{"formula": "AgCd2AlS4", "sg": "I-42m", "xc": "hybrid DFT (HSE06)", "largest eigenvalue of the κl tensor at 300 K (HSE06 + BTE) [W/m-K]": 2.92, "increase in lattice thermal conductivity on isotopic purification at 300 K (HSE06) [%]": 0.5}
{"formula": "TaAlO4", "sg": "I41md", "case": "temperature: 300, grain: 20", "xc": "hybrid DFT (HSE06)", "largest eigenvalue of the κl tensor at 300 K (HSE06 + BTE) [W/m-K]": 11.08, "isotopically pure mean κL at 300 K (HSE06, BTE) [W/m-K]": 10.85, "relative contribution of four-phonon processes to the scattering of heat-carrying modes at 300 K, from the Boltzmann transport equation with HSE06 [%]": 4.6, "HSE06 BTE mean free path Λ50 at 50% thermal conductivity accumulation at 300 K [nm]": 40.6, "HSE06 lattice thermal conductivity in the a direction at 300 K from the phonon BTE [W/m-K]": 11.08, "κL along b at 300 K (BTE, HSE06) [W/m-K]": 11.08, "experimental value": "TaAlO4 (C2/m): thermal conductivity 3.9 W/(m K) (polycrystal, 94.5% dense, 298 K, laser flash with DSC heat capacity)"}
{"formula": "VAlBe2O6", "sg": "C2", "case": "temperature: 300, grain: 20", "xc": "hybrid DFT (HSE06)", "largest eigenvalue of the κl tensor at 300 K (HSE06 + BTE) [W/m-K]": 22.91, "isotopically pure mean κL at 300 K (HSE06, BTE) [W/m-K]": 18.86, "relative contribution of four-phonon processes to the scattering of heat-carrying modes at 300 K, from the Boltzmann transport equation with HSE06 [%]": 2.7, "HSE06 BTE mean free path Λ50 at 50% thermal conductivity accumulation at 300 K [nm]": 76.9, "HSE06 lattice thermal conductivity in the a direction at 300 K from the phonon BTE [W/m-K]": 22.64, "κL along b at 300 K (BTE, HSE06) [W/m-K]": 16.48}